| Compound | Space group | Case | Functional | Remark | Result | measured |
|---|---|---|---|---|---|---|
| Ni5Si | P-62m | - | DFT (LDA) | - | average DOS within approximately ±0.2 eV of the Fermi level 1.224 states/eV per atom | - |
| ZnMnAl4Se8 | C2 | - | DFT (r2SCAN) | - | principal component of the electric field gradient at the zinc site 1.14 ×10²¹ V/m²; asymmetry parameter of the electric field gradient at Zn 0.15; Zn quadrupolar coupling magnitude 3.35 MHz; highest NQR transition frequency for Zn 1.00 MHz; principal component of the electric field gradient at the manganese site 1.03 ×10²¹ V/m²; asymmetry parameter of the electric field gradient at Mn 0.25 | - |
| C20H18 | C2 | - | r²SCAN+rVV10 shifted to the HSE06 gap | - | refractive index along the b axis at 589 nm 1.79; n (λ = 589 nm, E at 11° to c) 1.81; n (λ = 589 nm, E at 32° to a) 2.13 | - |
| Zn2Br3Cl | Pmm2 | - | r²SCAN+rVV10 | - | E_form -1.1 eV per atom | - |
| non-crystalline silicon yttrium oxide (Y/(Si+Y) = 0.26) | - | - | r²SCAN+rVV10 | a learned potential made the glass; this method failed its lab check; its conductivities tend to be low | AF thermal conductivity at 300 K 0.748 W/m·K; 300 K thermal diffusivity 0.403 mm²/s | - |
| C10H10Cl2HgN6O2 | P-1 | at 6 GPa | r²SCAN+rVV10 | - | electron band mass 3.99 m_e | - |
| V3W3Al2 | R32 | - | r²SCAN + SOC | - | magnetization due to electron spin 0.08 T | - |
| FrNa2BS3 | Pmmn | - | r²SCAN+rVV10 | - | principal component of the electric field gradient at the francium site -23.3 ×10²¹ V/m²; asymmetry parameter of the electric field gradient at Fr 0.31; principal component of the electric field gradient at the sodium site 0.67 ×10²¹ V/m²; asymmetry parameter of the electric field gradient at Na 0.04; Na quadrupolar coupling magnitude 1.69 MHz; highest NQR transition frequency for Na 0.847 MHz | - |
| Cu5Ge2 | Cmcm | - | DFT (r2SCAN) | - | theoretical E_gap 0.0 eV | - |
| Ti2Ni2Au | P4/mbm | - | DFT (r2SCAN) | - | K_0 179 GPa | - |
| NiScGaO4 | Imma | - | r²SCAN+U | - | F_vib including zero-point energy at 50 K 69 meV per atom; F_vib including zero-point energy at 100 K 68 meV per atom; F_vib including zero-point energy at 200 K 61 meV per atom; F_vib including zero-point energy at 298 K 47 meV per atom; F_vib including zero-point energy at 600 K -31 meV per atom; F_vib including zero-point energy at 1000 K -190 meV per atom | - |
| Ba2PdF6 | Cmce | (100) surface, ending in half a plane of Pd over 2 F | DFT (r2SCAN) | - | surface energy 0.3 J/m^2 | - |
| CuGa2Te3I | Cm | - | r²SCAN+rVV10 | - | b-axis hole effective mass 0.21 m_e; m* of holes at 4° from the normal to (001) 1.0 m_e; m_h* (4° from a) 18 m_e | - |
| film of NaLuS2(0001) on YF3(101) | - | - | r²SCAN+rVV10 | - | work of interfacial separation 0.476 J/m^2; minimum distance across the interface d_min 2.28 Å; dipole-induced potential shift at the interface -1.17 eV | - |
| Ca2RhSn2 | C2/m | - | DFT (r2SCAN) | - | CIELAB lightness L* 74; a* coordinate in CIELAB color space 0.00; b* 1; CIE 1976 a,b chroma 1 | - |
| BaPbI | R-3m | [11-20] axis strained by +3%, remaining dimensions unchanged | MACE-MPA-0+D3(BJ) (machine-learned potential) | - | strain energy 3.431 meV per atom; uniaxial tensile stress (negative in compression) 0.839 GPa | - |
| In8P7As | R3m | - | DFT (PBEsol) | doubtful: the gap is so narrow that the bands may be inverted | hole effective mass (harmonic mean over directions) 0.112 m_e | - |
| C12H8Br2HgN4 | P-1 | - | r²SCAN+rVV10 | - | energy above the ground-state hull 311 meV per atom; E_coh per atom 4.92 eV per atom; D_calc 2.67 g/cc; energy of formation including the spin-orbit interaction 0.042 eV per atom | - |
| Sc3IrAl3Ge2 | P-62m | - | Eliashberg theory (on r²SCAN's linear response, with PBEsol's spin-orbit correction) | - | r2SCAN electronic specific heat coefficient γ, including any spin-orbit correction 7.30 mJ/(mol K²); anisotropic Migdal–Eliashberg critical temperature T_c (r²SCAN, SOC-corrected where applicable) 0.0 K; electron-phonon coupling constant λ 0.28; superconducting transition temperature from isotropic Eliashberg theory 0.0 K; λ⟨ω²⟩ (r2SCAN, with any SOC correction) 172 meV²; logarithmic moment ω_log of the Eliashberg spectral function at the r2SCAN level, after any spin-orbit correction 21.3 meV | - |
| NiZnAs | P4/nmm | - | DFT (PBEsol) | - | E_form -0.3 eV per atom | - |
| Mg3Te4O11 | P-1 | - | DFT (r2SCAN) | - | average Mg Bader charge 1.77 e; average Te Bader charge 2.35 e; average O Bader charge -1.34 e | - |
| C18H36B20Cu2 | P-1 | - | r²SCAN+rVV10 | - | E_form -0.1 eV per atom | - |
| gamma'-Bi2MoO6 | - | - | hybrid DFT (HSE06) | - | static dielectric constant 33 | - |
| Sr2FeO4 | I4/mmm | Fe and Sr on each other's sites, charge: 0 | r²SCAN+U | - | close anti-site pair energy 5.80 eV | - |
| β-MoB | Cmcm | +1.6% biaxial strain in the (001) plane | DFT (r2SCAN) | - | mean atomic volume 11 Å^3/atom | unstrained MoB (I41/amd): volume = 10.23 Å³/atom (diffraction) |
| SrCu3Sn4O12 | Im-3 | - | r²SCAN+DMFT at 600 K | - | minimum of the magnetic-ion character at the VBM and at the CBM (DMFT, 0 if gapless or if the gap is set by a wide band) 0.00 % | - |
| YPdIn4 | Cmcm | - | DFT (r2SCAN) | - | mean atomic volume 23 Å^3/atom | - |
| YSbSe3 | P21/m | Mg on Y's site, in the growth that favours it most | r²SCAN+rVV10 with HSE06 band edges | - | formation energy at the VBM for charge state 0 0.63 eV; formation energy at the VBM for charge state -1 0.67 eV | - |
| LiSnF5 | C2/c | - | DFT (r2SCAN) | - | mean atomic volume 14 Å^3/atom | - |
| α-quartz silicon dioxide | P3_221 | pair made of a Zr-on-Si substitution and a vacant O site | hybrid DFT (HSE06) | - | total magnetic moment in charge state 0 0 μ_B; total magnetic moment in charge state -1 1 μ_B | - |
| AcRuSbO | P4/nmm | - | DFT (r2SCAN) | - | DOS at E_F with SOC 0.24 per eV per atom | - |
| KAgO(110) on a La3TaO7(110) substrate | - | - | r²SCAN+rVV10 with HSE06 band edges | - | valence band offset of KAgO with respect to La3TaO7 0.12 eV; conduction band offset of KAgO with respect to La3TaO7 -1.85 eV | - |